First-principles data

crystal	space group	case	method	remark	result	lab value
film of Mo(110) on AlTaO4(010)	-	-	r²SCAN+rVV10	this method failed a lab check: work of separation	work per unit area to separate the interface into two free surfaces 1.72 J/m2	-
Ag2Bi3LiS6	C2/m, No. 12	-	DFT (r2SCAN)	-	E above hull 8 meV atom⁻¹; cohesive energy Ec 3.15 eV/atom; density 6.54 g/cm³; E_form (SOC) -0.407 eV/atom	-
rock-salt barium oxide	Fm-3m, No. 225	under biaxial strain of -1.2% in the (001) plane	SevenNet-l3i5 (machine-learned potential)	-	ΔE vs. the undeformed cell 2.656 meV atom⁻¹; ⟨σ∥⟩ (tension positive) -1.652 GPa	-
La2Cu4GaGe3	P-4m2	-	DFT (r2SCAN)	-	reflectance at 450 nm 47 %; reflectance at 550 nm 49 %; reflectance at 633 nm 48 %; reflectance at 650 nm 48 %	-
GaAl2N2P	P3m1	C substituting for N (site 1 of 4), 6.25% C	OFR2	-	DOS within ~0.4 eV of EF 0.056 states/eV per atom	-
NiO3Pt	R-3, No. 148	-	r²SCAN+U and HSE06	-	ion-clamped dielectric constant 6.22; ε0 − ε∞ 3.18; index of refraction 2.49; birefringence δ 0.149; electronic zero-frequency reflectivity R(0) 0.183; electronic polarisability 8.03 Å³ per formula unit	-
chalcopyrite Ga0.5Al0.5As	I-42d, No. 122	holes in the valence band	HSE06 with spin–orbit coupling	-	thermopower at 300 K for a doping level of 1e+18 cm⁻³ 461 μV/K; thermopower at 300 K for a doping level of 1e+19 cm⁻³ 268 μV/K; thermopower at 300 K for a doping level of 1e+20 cm⁻³ 112 μV/K; thermopower at 300 K for a doping level of 1e+21 cm⁻³ 44 μV/K	-
Ba4InO	I41/a, No. 88	-	DFT (r2SCAN)	-	nearest-neighbour Ba–O distance 2.54 angstrom; nearest-neighbour Ba–In distance 3.62 angstrom	-
F6ReSr	R-3, No. 148	-	DFT (r2SCAN)	-	lowest q = 0 optical phonon frequency ν_opt (minus sign if imaginary) 21.04 cm^-1	-
Al8RhY2	P4/mmm, No. 123	-	DFT (r2SCAN)	metallic, and in good metals electrons carry most of the heat	bulk/shear modulus ratio 1.29; P-wave velocity VP 6.83 km/s; sound velocity vT (shear mode) 4.21 km/s; average elastic wave velocity vm 4.65 km/s; characteristic Debye temperature Θ 524 K; κ_min 1.2 W m⁻¹ K⁻¹	-
Am2N4U	Pbam, No. 55	-	DFT (r2SCAN)	-	5f-projected electron count per Am site in the occupied bands 6.3; occupied Am 5f band center relative to the Fermi level -0.70 eV; 2p-projected electron count per N site in the occupied bands 3.7; occupied N 2p band center relative to the Fermi level -2.85 eV	-
C10H18BF3NO3PS	P-1	-	r²SCAN+rVV10	-	electron band mass 18.00 m0	-
Ti5Rh4Ir	P4/mmm	-	DFT (r2SCAN)	-	mean net atomic charge of Ti from Bader analysis 1.45 e; mean net atomic charge of Rh from Bader analysis -1.41 e; mean net atomic charge of Ir from Bader analysis -1.59 e	-
Fr2S3Zn2	C2/m, No. 12	-	r²SCAN+rVV10	-	E above hull 53 meV atom⁻¹; density 5.76 g/cm³; E_form (SOC) -1.130 eV/atom	-
BeO(10-10) deposited on Si(100)	-	-	r²SCAN+rVV10 with HSE06 band edges	-	valence band offset ΔEv (positive if lower in the substrate) -4.73 eV; conduction band offset ΔEc (positive if lower in the substrate) 3.74 eV	-
Au2NbZn	P4/mmm, No. 123	-	DFT (r2SCAN)	-	imaginary part of the interband dielectric function at 0.5 eV 48; imaginary part of the interband dielectric function at 0.75 eV 37; imaginary part of the interband dielectric function at 1 eV 24; imaginary part of the interband dielectric function at 1.25 eV 17; imaginary part of the interband dielectric function at 1.5 eV 12; imaginary part of the interband dielectric function at 2 eV 13	-
O8PuRbS2	P2/c, No. 13	-	r²SCAN+U	-	mean net atomic charge of Rb from Bader analysis 0.92 e; mean net atomic charge of Pu from Bader analysis 2.30 e; mean net atomic charge of S from Bader analysis 4.07 e; mean net atomic charge of O from Bader analysis -1.42 e	-
AuBa2Te3	Cmcm, No. 63	-	r²SCAN+rVV10	-	electronic density of states N(EF) with SO coupling 0.42 per eV per atom	-
CdGa4P4S	R3m, No. 160	mobile electrons	HSE06 with spin–orbit coupling	-	peak τ-scaled power factor σS²/τ at 300 K 25 ×10¹⁰ W/(m K² s); peak τ-scaled power factor σS²/τ at 600 K 55 ×10¹⁰ W/(m K² s); peak τ-scaled power factor σS²/τ at 900 K 92 ×10¹⁰ W/(m K² s)	-
Al4GaZn7	P-3m1, No. 164	-	DFT (r2SCAN)	-	theoretical energy gap 0.00 eV	-
Ba4S2Sb	Cmcm, No. 63	-	r²SCAN+rVV10	-	5p-projected electron count per Ba site in the occupied bands 6.0; occupied Ba 5p band center relative to the Fermi level -14.30 eV; 5s-projected electron count per Sb site in the occupied bands 1.8; occupied Sb 5s band center relative to the Fermi level -8.58 eV; 5p-projected electron count per Sb site in the occupied bands 4.9; occupied Sb 5p band center relative to the Fermi level -1.79 eV	-
cubic BAs	F-43m	As on B's site	hybrid DFT (HSE06)	shallow levels aren't counted	highest stable q 2 e; lowest charge at which the defect is stable 0 e	-
Li2O6SnTe	Pnn2, No. 34	-	DFT (r2SCAN)	-	theoretical smallest direct gap 3.09 eV; theoretical electronic band gap Eg with SOC included 3.09 eV	band gap 4.0 eV
IGZO (InGaZnO4)	P2/m, No. 10	vacancy-H pair (V_Zn–H_i), ordered alloy phase	hybrid DFT (HSE06)	the host may rearrange around v_Zn(0)	association energy (energy cost of separating the pair) for neutral defects 3.72 eV	-